CuIn5Se8 in #111 by r²SCAN+rVV10 -> calculated band gap 0.48 eV [measured: CuIn5Se8 (P-42m): band gap = 1.32 eV (film)]
Tl2HSBr in #11 by r2SCAN -> me* 0.33 m0
V4SiC2P in #187 by r2SCAN -> V 3d partial density of states at the Fermi level per eV per V atom 0.93, Si 3p partial density of states at the Fermi level per eV per Si atom 0.26, C 2p partial density of states at the Fermi level per eV per C atom 0.092, P 3p partial density of states at the Fermi level per eV per P atom 0.13
KTlHfF6 in #163 by r²SCAN shifted to the HSE06 gap -> ordinary-ray index of refraction at a wavelength of 589 nm 1.54, refractive index n in the crystallographic c direction at λ = 589 nm 1.53
zincblende zinc sulfide in #216 by BEEF-vdW -> calculated band gap 2.07 eV [measured: band gap = 3.6 eV (β, 0 K)]
K2CdH4(210) in #62 by r2SCAN -> specific surface energy 0.24 J/m2
Rh7Ir in Fm-3m by r2SCAN -> net spin moment 0.00 μB per atom
HgGeS in #11 by HSE06 -> calculated smallest valence-to-conduction band separation at the same k-point 1.89 eV, calculated electronic band gap Eg with SOC included 1.05 eV, density 6.27 g/cm³, decomposition energy ΔEd (compound minus competing phases) 79 meV atom⁻¹
LaPtPdGa2 in #67, Ag atom occupying a Pt lattice site (Ag_Pt), substituted fraction x = 1/6 by PBEsol -> energy of substitution 1.65 eV
ErCoGa in #62 by PBEsol -> ΔEf -0.54 eV per atom
Cu(NO3)2·6H2O in #2 by r²SCAN+rVV10 -> B/G ratio 2.35, vl 4.32 km s⁻¹, transverse elastic wave velocity vt 2.25 km s⁻¹, average speed of sound 2.52 km s⁻¹, Debye temperature (ΘD) 372 K, minimal lattice thermal conductivity (k_min) 1.2 W/(m K)
Ba2RhPd3Sn4 in #115 by r2SCAN -> energy width ΔE of the hyperbolic window 0.00 eV, absorptive part ε2 of the interband dielectric function averaged from 800 to 2500 nm 36
MgAgAs-type LuNiSb by PET-OMAD-S (machine-learned potential) -> V/N 19.9 Å3/atom [measured: volume = 20.04 Å³/atom (diffraction)]
LiGd3SiS7 in P63 by r²SCAN shifted to the HSE06 gap -> ordinary-ray index of refraction at a wavelength of 589 nm 2.67, refractive index n in the crystallographic c direction at λ = 589 nm 2.66
Sr2Ca3Si2N6 in #12 by an estimate of Ce³⁺'s light (r²SCAN+U ΔSCF and a learned potential's force constants) (remark: in a strongly distorted host) -> estimated Stokes shift of the Ce³⁺ emission 0.23 eV, predicted full width at half maximum of each of the two Ce³⁺ emission sub-bands at 300 K 203 meV
LaPdGaSi in Cmcm by MACE-MPA-0 (machine-learned potential) -> polycrystalline shear modulus in the Voigt-Reuss-Hill approximation 34.00 GPa, VRH Young's modulus 89.78 GPa, Hill-averaged Poisson ratio 0.320, isotropic aggregate VP 4.345 km s⁻¹, aggregate shear-wave velocity VS 2.235 km s⁻¹, ΘD (elastic) 270.4 K
Ca2La2Co in #123 by r2SCAN -> unscreened Drude ħω_p 2.85 eV, energy of the lowest plasmon mode 9.91 eV, −ε′/ε″ (633 nm) 0.12, solar energy absorption of an opaque layer 40 %, visible light transmission (VLT) through a 10 nm film 30 %, energy width ΔE of the hyperbolic window 0.00 eV
Ag3TaTe2Se2 in #35 by r²SCAN and r²SCAN+rVV10 (remark: signs depend on the cell's orientation) -> linear EO (Pockels) coefficient r51 0.92 pm/V, linear EO (Pockels) coefficient r33 -0.52 pm/V, linear EO (Pockels) coefficient r13 0.17 pm/V, linear EO (Pockels) coefficient r42 0.15 pm/V, linear EO (Pockels) coefficient r23 -0.06 pm/V
TmFe6Ga6 in #71 by r2SCAN -> free-carrier plasma frequency 3.10 eV, root-mean-square Fermi velocity 3.70 ×10⁵ m/s, ρ0 × λ 22.6 ×10⁻¹⁶ Ω m², smallest intraband plasma frequency 2.50 eV, plasma frequency along the direction where it is highest 3.92 eV, best-axis ρλ 16.8 ×10⁻¹⁶ Ω m²
Fe3Co2Rh in #123 by r²SCAN + SOC -> dimensionless magnetic hardness (κ) 0.20, spin contribution to the magnetization 2.25 T
NbSeO5 in #1 by r²SCAN+rVV10 -> me* 3.10 m0
ordered BaTe0.75Se0.25 in #47 by r²SCAN+rVV10 -> electron DOS effective mass 0.88 m0, effective density of states in the conduction band at 300 K 2.1e+19 cm⁻³, ΔE to next CB 0.00 eV, hole effective mass 0.73 m0, hole density-of-states effective mass 1.1 m0, effective density of states at the valence band edge at 300 K 2.8e+19 cm⁻³
2H-silver aluminate by HSE06 -> net spin moment 0.00 μB per atom
KMo3S3 in #176 by r2SCAN -> electron occupation of the 3p subshell per potassium atom 6.0, potassium 3p band centre (filled states only, Fermi level at zero) -15.18 eV, electron occupation of the 4d subshell per molybdenum atom 5.1, molybdenum 4d band centre (filled states only, Fermi level at zero) -3.41 eV, electron occupation of the 3p subshell per sulfur atom 4.7, sulfur 3p band centre (filled states only, Fermi level at zero) -4.47 eV